We ran r2SCAN+rVV10 on cubic Sc3InN(110)/tetragonal Cu2HgGeS4(110) (remark: this method failed a lab check: work of separation) and found that its work of interfacial separation is 3.02 J/m2.

We ran HSE06 on Hg2TeI2 in No. 19 and found that its calculated smallest direct band-gap energy E_g,dir is 2.31 eV.

We ran HSE06 on CsSrAs in No. 62 and found that its calculated bandgap energy is 2.2 eV.

We ran r²SCAN on La5MgGa4 in No. 123 and found that its reflection dip wavelength λ_dip is 630 nm and its reflectance at the dip minimum is 59 %.

We ran dielectric-dependent PBE0 on a monolayer WS2 channel with an amorphous Nb0.7Ta0.3O2.5 dielectric (remark: a learned potential made the glass; this method failed its lab check) and found that its calculated E_g of the dielectric is 5.249 eV.

We ran r2SCAN+D4 on α-lithium oxide (+4.5% uniaxial strain along [001], other dimensions held) and found that its lowest zone-center optical phonon frequency (negative if imaginary) is 426.7 1/cm, its relative permittivity ε_r (electronic contribution, averaged over directions) is 2.745, its n_∞ (orientational average) is 1.657 and its birefringence Δn (n_e − n_o) is -0.002. As measured, unstrained Li2O (Fm-3m) has an electronic permittivity of 2.68 (infrared reflectivity). As measured, unstrained Li2O (antifluorite (C1), Fm-3m) has a refractive index of 1.644 (at 589 nm).

When ZrIr7 in No. 225 is calculated with HSE06, the density of states within about 0.4 eV of the Fermi energy is 0.534 states/eV per atom.

When AuRhO2 in R-3m is calculated with HSE06, the calculated bandgap energy is 1.7 eV.

We ran r²SCAN on Rb2NaBiF6 in No. 14 and found that its G-modulus is 15 GPa and its Young modulus is 39 GPa.

We ran r²SCAN on YWB4 in Pbam and found that its incompressibility is 229 GPa.

We ran HSE06 on UPSe in No. 129 (+0.8% uniaxial strain along [001]) and found that its calculated bandgap energy is 0.0 eV.

We ran r²SCAN on Cs2SiH5F in No. 107 and found that its E_f is -0.8 eV atom⁻¹.